DFT results

According to HSE, CaO6ThY2 in P-3m1 has a calculated least direct gap of 5.87 eV, a density of 6.42 g/cm³ and an energy above competing phases of 112 meV/atom.

At the DFT-LDA level, Al2SiW9 in P42/mmc shows a reflectance at 58.4 nm by TDDFT of 35.0 %, a reflectance at 30.4 nm by TDDFT of 0.67 %, a depth of absorption at 58.4 nm by TDDFT of 8.1 nm and a depth of absorption at 30.4 nm by TDDFT of 17.0 nm.

According to r²SCAN, LaRh4Be4 in P42/n has a volume of 14.1 Å³ per atom.

At the PET-OMat-S (machine-learned potential) level, FeRuSe2Te2 in P2/m (under biaxial strain of +0.5% in the (100) plane) shows a lowest optical phonon at the zone centre (negative if imaginary) of 113.3 cm⁻¹.

At the r²SCAN level, Mo3Ag in Pm-3n shows a volume of 15.8 Å³ per atom.

At the r²SCAN level, BeCaMgP2 in P3m1 shows a density of 2.37 g/cm³ and a cohesive energy of 3.77 eV/atom.

According to r²SCAN, B2 AlRu (under biaxial strain of -2.25% in the (111) plane) has a resistivity times mean free path, ρλ (in the basal plane) of 5.431 10⁻¹⁶ Ω m², a resistivity times mean free path, ρλ (along c) of 5.606 10⁻¹⁶ Ω m², an energy relative to the unstrained cell of 19.54 meV/atom and a mean in-plane stress, positive in tension of -10.75 GPa.

At the HSE level, γ-GeSe shows a calculated least direct gap of 0.42 eV. Measurements on GeSe (orthorhombic layered, Pnma) find a smallest direct gap of 1.21 eV (300 K, photoreflectance).

At the r2SCAN+U+rVV10 level, InTiBr3 in C2/m shows a formation energy of -1.13 eV per atom.

According to r²SCAN, Ba2CsF11Pb3 in Cm has a density of 5.86 g/cm³, an energy above competing phases of 25 meV/atom and a cohesive energy of 4.50 eV/atom.

At the r²SCAN level, CoO6SbSr2 in P-1 (remark: the magnetic order is undecided) shows a net magnetic moment of 0.00 μB per atom.

According to r²SCAN, Ba(SCN)Cl in P21/m has a volume of 23.6 Å³ per atom. Experiment gives it a volume of 23.32 Å³/atom (diffraction).

At the r²SCAN level, LiAgO in I4/mmm shows a net magnetic moment of 0.00 μB per atom.

According to r2SCAN+D4 with independent particles and HSE06's gap, 1T-S2Ti has a spread of the onset of absorption between polarisations of 0.32 eV.

According to GGA-PBEsol, L12 LaPd3 (under biaxial strain of -2.4% in the (001) plane) has a lowest optical phonon at the zone centre (negative if imaginary) of 97.31 cm⁻¹, a resistivity from phonons at 300 K (in the basal plane) of 6.962 μΩ cm, a resistivity from phonons at 300 K (along c) of 7.077 μΩ cm, an electron-phonon coupling constant λ of 0.115 and an electrons' mean free path at 300 K of 27.58 nm.

According to r²SCAN, alpha-C2La has a volume of 17.1 Å³ per atom. In the lab, it shows a volume of 16.95 Å³/atom (diffraction).

At the DFT-LDA level, a sheet of TiTe2 shows a density of states within about 0.2 eV of the Fermi level of 0.503 states/eV per atom.

At the G0W0 with spin-orbit coupling level, BiCsF6 in R-3 shows a calculated band gap of 7.47 eV.

According to r2SCAN+U, F6MnNi in R-3 has a swelling on filling with Li of 10.8 %, a mean voltage on filling with Li of 4.42 V, a mean binding energy of Li in the voids of 4.42 eV per atom, a Li atoms taken up per formula unit of 1 and an energy above rivals once filled with Li of 53 meV per atom.

According to TPSS, BiIn2Sb in P21/m (under biaxial strain of +2.4% in the (001) plane) has a calculated band gap of 0.00 eV.

According to HSE, CsCr2F6 in Imma has a largest atomic moment of 3.14 μB, a magnetisation of 0.55 T and a lead of parallel spins over the best other order of 0.0 meV per magnetic atom.

At the GGA-PBEsol level, Ba2Si in Pnma shows a density of 4.606 g/cm³, a mean distance to the nearest neighbour of 3.274 Å, a lattice constant a of 8.294 Å, a lattice constant b of 5.278 Å, a lattice constant c of 9.972 Å and a mean distance from the Ba site to its first shell of neighbours of 3.377 Å. In the lab, Ba2Si (Pnma) shows a = 8.43, b = 5.4, c = 9.88 Å (diffraction, on the paper's own axes).

According to VASP (PBEsol with hybrid band edges), Ge, doped with 10^20.17 cm⁻³ Ga, grown at 900 °C has a log10 of the holes per cm³ of 20.17, an acceptor level of 0.00817 eV, a log10 of the solubility per cm³ of 20.67 and a supersaturation of -0.364 eV.

At the r2SCAN+rVV10 level, InBPSb in R3m shows a lowest optical phonon at the zone centre (negative if imaginary) of 66.21 cm⁻¹.

According to HSE, Cs4K2O6 in Immm has a calculated band gap of 3.38 eV.

At the HSE06@PBE level, a sheet of ordered InSe0.75S0.25 in Cm (2 layers thick) shows a calculated band gap of 1.73 eV.

According to GGA-PBE, LaPd2Rh in P4/mmm has a formation energy of -0.58 eV per atom.

At the r2SCAN+U level, F34Fe7Pb7 in P-1 shows a formation energy of -2.62 eV per atom.

According to r2SCAN+rVV10, Ca2Cd2P2Te in R-3m has a net magnetic moment of 0.00 μB per atom.

At the r²SCAN level, In2O7W2 in P-1 shows a calculated band gap of 1.29 eV.

According to GGA-PBE, F6PdZr in R-3 (compare: mixture) has a volume in PBE of 18.20 Å³ per atom, a formation energy in PBE of -2.730 eV per atom and a largest moment on an atom in PBE of 1.40 μB.

At the GGA-PBE level, rocksalt OSr shows a bulk modulus of 85 GPa. In experiments on it, the bulk modulus is 88 GPa (rocksalt, adiabatic).